formula & space group & system & theory & result & expt. \\
\hline
Mg3Ni2Al2O8 & No. 12 & - & GGA-PBEsol & crystal density 4.47 g cm⁻³ & - \\
TiTaCu2 & P4/mmm & on the lattice of TiTaRu2 & GGA-PBEsol & c-axis Drude plasma frequency 3.445 eV; direction-averaged ρλ 11.10 10⁻¹⁶ Ω m²; ab-plane ρ × λ 10.12 10⁻¹⁶ Ω m²; bulk resistivity × MFP, c direction 13.75 10⁻¹⁶ Ω m² & - \\
tetragonal titanium dihydride & - & at 5 GPa & GGA-PBEsol & e-ph resistivity at 300 K (I ∥ ab) 20.41 uOhm cm; 300 K lattice-scattering resistivity along c 18.59 uOhm cm; electron-phonon coupling constant λ 0.227; mean free path of electrons at 300 K 8.659 nm & TiH2 (Fm-3m) at ambient pressure: resistivity = 71 μΩ cm (polycrystal, 298 K, AC impedance at 10 Hz) \\
iron(III) oxide & No. 12 & - & r2SCAN+U & magnetization 0.27 T & Fe2O3 (maghemite (γ)): saturation magnetisation = 0.528 T \\
orthorhombic platinum monogermanide & - & -3.6% biaxial strain in the (001) plane & MACE-MPA-0 (machine-learned potential) & energy relative to the unstrained structure 28.27 meV/atom; mean biaxial stress (tension positive) -7.656 GPa & - \\
ThRhSb & No. 216 & - & HSE06+D3 & V/N 23.7 Å³/atom & - \\
chloromagnesite (magnesium dichloride) & - & - & HSE & calculated band gap E_g 6.89 eV & band gap = 9.2 eV \\
InGaSSe & No. 160 & 2D sheet, 2 layers & PBE+D3(BJ) & cleavage energy E_cl 0.30 J/m^2 & - \\
Lu2Hf5O13 & No. 1 & - & HSE & E_f -3.63 eV/atom & - \\
CuAl2AsSe2 & No. 119 & - & r2SCAN's bands with HSE06's correction to the gap (with spin-orbit coupling) & calculated fundamental gap including spin–orbit effects 1.79 eV & - \\
TaNbW & I4mm & - & r²SCAN & net magnetization 0.00 μB per atom & - \\
beta-TiCl3 & P63/mcm & double counting: following, kelvin: 600 & PBEsol+DMFT at 600 K & proportion of states on the magnetic ions at the poorer edge of the DMFT band gap, defined as 0 if the gap is absent or set by a broad band 0.0 % & - \\
chromium monoxide & No. 131 & double counting: following, kelvin: 600 & PBEsol+DMFT at 600 K & proportion of states on the magnetic ions at the poorer edge of the DMFT band gap, defined as 0 if the gap is absent or set by a broad band 65 %; mean persistent Cr moment (DMFT) 3.8 Bohr magnetons & - \\
Mg3Fe2H14 & No. 6 & - & r²SCAN & crystal density 2.40 g cm⁻³; atomization energy per atom 2.63 eV/atom & - \\
magnesium germanium nitride & No. 160 & - & LDA & frequency of the lowest Γ-point optical mode (negative values denote imaginary frequencies) 153.5 cm-1 & - \\
Sn2S3Se & Ima2 & neutral Sn interstitial, 24-atom cell & GGA-PBEsol & calculated HOMO-LUMO gap 0.000 eV & - \\
Ti2NbSb & Ama2 & - & r²SCAN & E_f -0.41 eV/atom & - \\
germanium monotelluride & No. 72 & 2D sheet, 1 layer & rev-vdW-DF2 & cleavage energy E_cl 0.18 J/m^2 & - \\
ScGaN2 & P3m1 & at 15 GPa & GGA-PBEsol & V/N 11.7 Å³/atom & - \\
CsRu2P2 & I4/mmm & - & r2SCAN+rVV10 & E_f -0.73 eV/atom & - \\
TaSeS & No. 156 & - & r²SCAN & net magnetization 0.00 μB per atom & - \\
tetragonal MnFeAs & - & - & r²SCAN & maximum local moment m_max 3.85 Bohr magnetons; magnetization 0.74 T; abs(P(E_F)) 54 %; E(lowest non-FM order) − E(FM) -118 meV per magnetic atom & ordered moment = 3.6 μB (tetragonal, for Mn, 290 K) \\
Li4BrCl3 & Pm-3m & - & LDA & V/N 16.3 Å³/atom & - \\
(POCl3)(Cl2) & No. 11 & - & r2SCAN+D4 & crystal density 2.08 g cm⁻³; E_compound − E_competing phases 9 meV/atom & - \\
W2CSi & P-6m2 & - & GGA-PBEsol & frequency of the lowest Γ-point optical mode (negative values denote imaginary frequencies) 145.2 cm-1; e-ph resistivity at 300 K (I ∥ ab) 25.38 uOhm cm; 300 K lattice-scattering resistivity along c 11.66 uOhm cm; electron-phonon coupling constant λ 0.310; mean free path of electrons at 300 K 8.770 nm & - \\
LiPt & No. 221 & - & r²SCAN & net magnetization 0.00 μB per atom & - \\
cubic aluminium phosphide & - & +0.8% biaxial strain in the (110) plane & GW (G₀W₀@LDA) & calculated minimum direct band gap 3.807 eV & unstrained AlP (F-43m): smallest direct gap = 3.62 eV \\
Re4Os2BeB2 & No. 60 & - & r²SCAN & net magnetization 0.00 μB per atom & - \\
NaZr2Te6 & Pmm2 & - & r2SCAN+rVV10 & solar absorptance of a flat surface 58 %; negative of the ratio of the real to the imaginary part of the permittivity at 633 nm 0.00; reflectance R at λ = 633 nm 34 % & - \\
In2TeSe & No. 160 & 2D sheet, 2 layers & PBE+D3 & cleavage energy E_cl 0.30 J/m^2 & - \\
B2AsSb & No. 115 & +2.4% biaxial strain in the (001) plane & LAK & V/N 17.0 Å³/atom & - \\
CuAl & No. 156 & - & GGA-PBEsol & e-ph resistivity at 300 K (I ∥ ab) 7.913 uOhm cm; 300 K lattice-scattering resistivity along c 8.181 uOhm cm; electron-phonon coupling constant λ 0.380; mean free path of electrons at 300 K 14.70 nm & CuAl (C2/m): resistivity = 11.4 μΩ cm, resistivity = 8.7 μΩ cm (295 K) \\